First-principles data

compound; symmetry; case; functional; remark; result; experimental value
NiAuF; Cmc2₁; (041) surface plane, half a plane of Ni termination above AuF; r²SCAN; -; work function 4.72 eV; -
YMnF₇; P2₁/c; -; r²SCAN+U; -; elastic constant (C46) -19.8 GPa; -
MgHfCu₂; P4/mmm; -; r²SCAN; -; "mean Bader charge (Mg) 1.54 e; mean Bader charge (Hf) 1.34 e; mean Bader charge (Cu) -1.44 e"; -
MnPS₄; P1̄; -; HSE06; -; calculated least direct gap 1.33 eV; -
A15 Nb3Al; Pm-3n; Lu substituting for Nb, 8.33% Lu; HSE06; -; density of states within about 0.4 eV of the Fermi level 0.845 states/eV per atom; -
orthorhombic calcium hafnate; -; (001) surface plane; r²SCAN; -; surface ionization energy 6.14 eV; -
C18H18FNO; P-1; -; r²SCAN+rVV10; -; "nearest neighbours (H–N) 1.01 Å; nearest neighbours (C–H) 1.08 Å; nearest neighbours (C–F) 1.36 Å; nearest neighbours (C–C) 1.38 Å; nearest neighbours (C–N) 1.39 Å; nearest neighbours (C–O) 1.42 Å"; -
chalcopyrite zinc tin phosphide; I4̄2d; p-type carriers; HSE06 + spin-orbit coupling; -; "Seebeck coefficient at 300 K (doping 1e+18 per cm³) 494 μV/K; Seebeck coefficient at 300 K (doping 1e+19 per cm³) 301 μV/K; Seebeck coefficient at 300 K (doping 1e+20 per cm³) 139 μV/K; Seebeck coefficient at 300 K (doping 1e+21 per cm³) 41 μV/K"; -
body-centered tetragonal indium; -; uniaxially strained by +0.8% along [110]; r²SCAN; -; volume 26.4 Å³/atom; unstrained In (I4/mmm): volume = 25.49 Å³/atom (diffraction)
Pb₂SeTe; Pmn2₁; (110) surface plane, film thickness 12.6 Å; r²SCAN; -; surface energy 0.32 J/m2; -
Rh₂PtSb; Immm; -; r²SCAN; -; "field gradient Vzz (Rh) 1.26 ×10²¹ V/m²; field gradient's asymmetry (Rh) 0.20; field gradient Vzz (Sb) 13.8 ×10²¹ V/m²; field gradient's asymmetry (Sb) 0.34; quadrupole coupling size (Sb) 181 MHz; highest NQR line (Sb) 53.2 MHz"; -
HfZrNiAs; P2₁/m; -; r²SCAN; -; states at the Fermi level 0.48 per eV per atom; -
FeBiO₄; I4₁md; -; SCAN+rVV10; doubtful: it includes the strain energy of another functional's geometry; formation energy -1.19 eV/atom; -
Mg₂RhPd; Fm3̄m; neutral Mg vacancy defect (VMg), Mg-rich limit; r²SCAN; -; "unrelaxed formation energy 3.42 eV; change of net moment 0.0 μB"; -
La₁₂Ni₆In; Im3̄; -; r²SCAN; -; "field gradient Vzz (La) -5.77 ×10²¹ V/m²; field gradient's asymmetry (La) 0.67; quadrupole coupling size (La) 28.8 MHz; highest NQR line (La) 5.87 MHz; field gradient Vzz (Ni) 6.91 ×10²¹ V/m²; field gradient's asymmetry (Ni) 0.54"; -
HfTiSe₂Te₂; P3̄m1; -; BEEF-vdW; -; bulk modulus 21 GPa; -
AgIn2SbTe2; Cmc21; Mg on In's site; r²SCAN+rVV10 with HSE06 band edges; -; "transition level above valence band (0/-1) 0.07 eV; transition level below conduction band (0/-1) 0.40 eV"; -
AgZn₂Al; Pmmm; -; r²SCAN; -; resistivity times mean free path along worst axis 12.8 ×10⁻¹⁶ Ω m²; -
Ag3Au13; Amm2; -; r²SCAN; -; "electrons per atom (filled shells, Ag 4d) 9.9; band centre from the Fermi level (filled shells, Ag 4d) -4.59 eV; electrons per atom (filled shells, Au 5d) 9.8; band centre from the Fermi level (filled shells, Au 5d) -4.28 eV"; -
LaInSn₂Br₈; P2/m; -; r²SCAN+rVV10; -; "nearest neighbours (Sn–Br) 2.88 Å; nearest neighbours (La–Br) 2.94 Å; nearest neighbours (In–Br) 3.17 Å"; -
Sr3CdIrO6; R-3c; -; r²SCAN shifted to the HSE06 gap; -; "refractive index at 589 nm (across c) 1.43; refractive index at 589 nm (along c) 0.25"; -
MgCdGeCl₆; P4₂nm; -; r²SCAN+rVV10 shifted to the HSE06 gap; -; "refractive index at 589 nm (across c) 2.01; refractive index at 589 nm (along c) 2.04"; -
La₂CoIrO₆; P2₁/c; -; r²SCAN; -; magnetic moment 0.40 μB/atom; -
La₂Ir₂Cu; C2/c; -; r²SCAN; -; "electrons per atom (filled shells, La 5d) 2.2; band centre from the Fermi level (filled shells, La 5d) -2.76 eV; electrons per atom (filled shells, La 4f) 0.2; band centre from the Fermi level (filled shells, La 4f) -2.13 eV; electrons per atom (filled shells, Ir 5d) 8.0; band centre from the Fermi level (filled shells, Ir 5d) -2.58 eV"; -
Ba₂SrMgSe₂S₂; Pm; SL with (m, n) = (1, 1); r²SCAN; -; electron effective mass 0.45 m_e; -
CaCo₂As₂; I4/mmm; -; PBEsol; -; "resistivity at 300 K (a) 31 μΩ cm; resistivity at 300 K (c) 17 μΩ cm"; -
4Hb-tantalum disulfide; -; -; MGGAC; -; density of states within about 0.4 eV of the Fermi level 0.513 states/eV per atom; -
B20 manganese monosilicide; P2₁3; at the r²SCAN equilibrium geometry; RPA; -; cohesive energy 3.85 eV per atom; -
C₁₄H₁₂ClIN₂O₄; P1̄; -; r²SCAN+rVV10; -; "field gradient Vzz (I) 125 ×10²¹ V/m²; field gradient's asymmetry (I) 0.09; quadrupole coupling size (I) 2072 MHz; highest NQR line (I) 621 MHz; field gradient Vzz (Cl) 35.1 ×10²¹ V/m²; field gradient's asymmetry (Cl) 0.18"; -
Cu₂Ga₂Te₃S; C2; Te vacancy defect (VTe), Wyck. 2a, frac. coords. 0 0.73 0, most defect-favoring growth limit; r²SCAN+rVV10 with HSE06 band edges; further charges may be stable; formation energy with Fermi level in mid gap 2.04 eV; -
Ti₃CTe₃; P2₁/m; -; HSE06; -; calculated band gap with spin-orbit coupling 0.00 eV; -
Mg₃CdO₂S₂; C2; -; PBEsol; -; bulk modulus 81 GPa; -